With r²SCAN, we obtain for TiNbMoAl (space group No. 99) ([001], [110] shear strain component = +5.4%) (remark: without LO-TO splitting) a top optical phonon of 328 cm-1. With PBEsol, we obtain for CaPdIn₅ (space group No. 123) (remark: without LO-TO splitting) a top optical phonon of 197 cm-1. Calculations on Na₅CuSb₂ (space group No. 166) with r²SCAN (remark: without LO-TO splitting) yield a top optical phonon of 258 cm-1. Calculations on Cd₃Hg₂S₄Te (space group No. 44) (-3% equibiaxial strain in (100)) with Stillinger-Weber (force field) (remark: without LO-TO splitting) yield a top optical phonon of 386 cm-1. Calculations on NiScGaO4 (space group Imma) with r2SCAN+U (remark: without LO-TO splitting) yield a top optical phonon of 719 cm-1. Calculations on SrTm₂O₄ (space group No. 62) with r²SCAN (remark: without LO-TO splitting) yield a top optical phonon of 625 cm-1. With PBEsol, we obtain for FrNS₃ (space group No. 160) (remark: without LO-TO splitting) a top optical phonon of 807 cm-1. With PBEsol, we obtain for In₄BiSb₃ (space group No. 107) (at 1.5 gigapascals) (remark: without LO-TO splitting) a top optical phonon of 144 cm-1. Calculations on CdZrZn₂ (space group No. 123) (at the lattice parameters of MgZrZn₂) with PET-MAD-S 1.6 (machine-learned potential) (remark: without LO-TO splitting) yield a top optical phonon of 194 cm-1. Calculations on CaO ((110) in-plane biaxial strain of +2%, no out-of-plane cell relaxation) with PBEsol0 (remark: without LO-TO splitting) yield a top optical phonon of 273 cm-1. Measurements on unstrained CaO (Fm-3m) find a highest zone-centre phonon of 295 cm⁻¹ (infrared dielectric response). With PBEsol, we obtain for ZnInPTe (space group No. 160) (remark: without LO-TO splitting) a top optical phonon of 321 cm-1. With PET-OMat-S (machine-learned potential), we obtain for BaBiCuTe₂Se (space group No. 36) (remark: without LO-TO splitting) a top optical phonon of 151 cm-1.